Calculated properties

[HSE06 hybrid DFT] KVMoO₆ (P-1): computed band gap = 4.3 eV
[r2SCAN meta-GGA] epsilon-HfH₂, neutral Hfᵢ center, 24-atom simulation cell: density of states within about 0.4 eV of the Fermi level = 0.236 states/eV per atom
[DFT (PBE)] LiMgPtSn (F-43m): volume = 17 Å³ per atom [experiment: volume 16.36 Å³/atom (diffraction)]
[PET-OMat-S (machine-learned potential)] Ga₂AlPN₂ (I-4m2): lowest optical phonon at the zone centre (negative if imaginary) = 115.2 cm⁻¹
[RPBE against the same mixture] Sn₃Ge₂O₁₀ (P2₁/c), compare: mixture: energy in RPBE above the mixture of its competing phases = 56 meV per atom
[DFT-LDA] (110)-oriented C11b Cr₂Al surface (I4/mmm), 10.3 Å thin film (remark: doubtful): density of states within about 0.2 eV of the Fermi level = 0.844 states/eV per atom
[r2SCAN+rVV10] K₂Al₂As₂O₇ (Cm): energy of formation = -2.3 eV per atom
[r2SCAN meta-GGA] CuTi2N3 (R-3m): computed least direct gap = 1.17 eV
[HSE06@PBE] cubic BaCl₂: computed smallest direct gap = 6.942 eV
[the study of a defect (r2SCAN+rVV10, against HSE06's band edges)] KYSiSe₄ (P2₁), Hᵢ center: defect's formation energy in mid-gap, under the growth that favours it = 1.82 eV, formation energy of interstitial H⁺ at the valence-band top = 0.27 eV
[r2SCAN meta-GGA] Mn₃FeB₄ (Pm): net moment = 1.0 μB per atom
[HSE06 hybrid DFT] Y2Br3 (C2/m): computed band gap = 1.2 eV
[r2SCAN+rVV10] MnNiRuGa (F-43m): density = 9.35 g/cm³, energy above competing phases = 26 meV/atom, cohesive energy = 4.87 eV/atom, states at Fermi level = 0.28 per eV per atom
[DFT (PBE)] LaPtAu (C2/m): energy of formation = -0.9 eV per atom
[PET-MAD-S 1.6 (machine-learned potential)] B11 ZrAg (P4/nmm), +1.2% uniaxial strain parallel to [110]: energy relative to the unstrained cell = 1.101 meV/atom, uniaxial stress, positive in tension = 1.540 GPa
[r2SCAN meta-GGA] Ba2NiSi (Pbcm): volume = 28 Å³ per atom